Computed values

| Compound | Space group | Case | experimental value | Functional | Remark | Result |
|---|---|---|---|---|---|---|
| half-Heusler MgCuBi | - | - | - | r2SCAN | - | bulk modulus 64 GPa |
| cubic Ra₆NpO₈ | #225 | - | - | r2SCAN | - | volume 23.7 Å³ per atom |
| orthorhombic ScRhIn | #63 | - | - | r2SCAN | - | field gradient Vzz (In) -5.74 ×10²¹ V/m²; field gradient's asymmetry (In) 0.82; quadrupole coupling size (In) 107 MHz; highest NQR line (In) 16.8 MHz |
| orthorhombic PbBr₂ | - | - | volume = 30.34 Å³/atom (diffraction) | r²SCAN0 | - | volume 31.4 Å³ per atom |
| cubic Mn₄GeSe₈ | #216 | - | - | r2SCAN | - | bulk modulus 46 GPa |
| BaZr4(PO4)6 | R-3 | holes | - | HSE06 + SOC | The holes are so heavy that they may hop rather than move in bands, which the calculation assumes | Seebeck coefficient at 600 K (doping 1e+18 per cm³) 826 μV/K; Seebeck coefficient at 600 K (doping 1e+19 per cm³) 628 μV/K; Seebeck coefficient at 600 K (doping 1e+20 per cm³) 430 μV/K; Seebeck coefficient at 600 K (doping 1e+21 per cm³) 231 μV/K |
| monoclinic Sn(BF₄)I | #12 | - | - | r²SCAN+rVV10 | - | electron density of states mass 1.9 m_e; effective density of conduction states at 300 K 6.4e+19 per cm³; distance to the next conduction band 0.35 eV; hole mass 2.6 m_e; hole density of states mass 5.6 m_e; effective density of valence states at 300 K 3.3e+20 per cm³ |
| CaPd12Sn3 | P4/mmm | - | - | r2SCAN | - | field gradient Vzz (Ca) 0.25 ×10²¹ V/m²; field gradient's asymmetry (Ca) 0.00; quadrupole coupling size (Ca) 0.245 MHz; highest NQR line (Ca) 0.052 MHz |